* SrRuP2O8 (C2/m): optPBE-vdW largest single-site spin moment (m_max) 1.398 Bohr magnetons
* Zr5SnSb2 (I4/mcm): r²SCAN mean atoms-in-molecules (AIM) basin volume for Zr 18.0 Å3, mean atoms-in-molecules (AIM) basin volume for Sn 26.7 Å3, mean atoms-in-molecules (AIM) basin volume for Sb 30.9 Å3
* PbBi2CdO6 (R3): r²SCAN formation energy from the elements -1.18 eV/atom
* Cd5Hg3S8 (P3m1), P3m1 order with 38% unlike pairs: r²SCAN ρ_calc 5.727 g/cm3, average nearest-neighbor distance 2.554 Å, unit cell dimension a 4.182 Å, unit cell dimension c 27.19 Å
* Cs3Au2Br (P4/mmm), (110) surface, 8.9 Å film: PBEsol γ_surf 0.16 J/m^2
* Ba2GaF8 (P-1): r²SCAN (remark: has imaginary modes; may be too low, without LO-TO splitting) ω_max 531 cm-1
* TaMoSi2P2 (P4mm): PBEsol incompressibility 196 GPa
* K2Sb4S7 (C2/c): r²SCAN+rVV10 cell volume per atom 26.9 Å^3/atom; vs expt.: volume 27.20 Å³/atom (diffraction)
* γ-BaP2O6: r²SCAN root-mean-square displacement of Ba along one axis at 298 K 0.099 Å, root-mean-square displacement of P along one axis at 298 K 0.087 Å, root-mean-square displacement of O along one axis at 298 K 0.115 Å
* MgCr2O2(PO4)2 (P-1): r²SCAN+U electron DOS mass m_de 4.4 m0, effective conduction band density of states (300 K) 2.3e+20 cm⁻³, energy separation to the next conduction band of the same spin 0.90 eV, energy of the opposite-spin conduction band minimum above the CBM 1.97 eV, hole mass 2.6 m0, m_dh* 5.6 m0
* Y6BiAs5 (C2/m): r²SCAN+rVV10 N(E_F) with SOC 0.10 per eV per atom
* Sc2WC2 (C2/c), (131) surface: r²SCAN γ_surf 1.68 J/m^2
* CsRa2Ni2F9 (R3m): r²SCAN+U conduction-band effective mass 13.00 m0
* As2Te2S (R-3m): HSE06 with spin–orbit coupling S_a (undoped, 600 K) -324 μV K⁻¹, S_a (undoped, 900 K) -191 μV K⁻¹, Seebeck coefficient S_c of the undoped material at 600 K 376 μV K⁻¹, Seebeck coefficient S_c of the undoped material at 900 K 240 μV K⁻¹
* TiIrGa (P6_3/mmc): MACE-MPA-0 (machine-learned potential) formation energy from the elements -0.68 eV/atom
* Ba4LuSbO8 (Cmmm): r²SCAN mean atoms-in-molecules (AIM) basin volume for Ba 24.1 Å3, mean atoms-in-molecules (AIM) basin volume for Lu 11.2 Å3, mean atoms-in-molecules (AIM) basin volume for Sb 8.8 Å3, mean atoms-in-molecules (AIM) basin volume for O 14.8 Å3
* Ca3(BO3)P (P63/mmc), electrons: r²SCAN with spin–orbit coupling thermopower at room temperature for a doping level of 1e+18 cm⁻³ -612 μV K⁻¹, thermopower at room temperature for a doping level of 1e+19 cm⁻³ -415 μV K⁻¹, thermopower at room temperature for a doping level of 1e+20 cm⁻³ -225 μV K⁻¹, thermopower at room temperature for a doping level of 1e+21 cm⁻³ -83 μV K⁻¹
* Al2O3 with a largely disordered Ti3Ni overlayer, interfacial oxygen 7 nm⁻²: r²SCAN (remark: a learned potential made the glass; this method failed its lab check) effective metal work function 3.534 eV
* Rb2NaTcF6 (I4/mmm): r²SCAN NN Tc–F separation 1.98 Å, NN Na–F separation 2.24 Å, NN Rb–F separation 3.01 Å
* I-42d AgInTe2(110) on Pm-3m CsHgF3(110): r²SCAN+rVV10 with HSE06 band edges VBO (film − the substrate) 2.09 eV, CBO (film − the substrate) 0.556 eV
* CsLaS2 (R-3m), (11-20) in-plane biaxial strain of +1.6%, no out-of-plane cell relaxation: r²SCAN (remark: doubtful) hole effective mass (harmonic mean over directions) 0.909 m0
* Mn2FeGaO6 (P1): r²SCAN+U formation energy from the elements -1.94 eV/atom
* Zr2Ta2GaB6 (Cmmm): r²SCAN cell volume per atom 11.0 Å^3/atom
* CaScCu2Ge2 (P-3m1): SCAN DOS near E_F (about ±0.2 eV) 0.402 states/eV per atom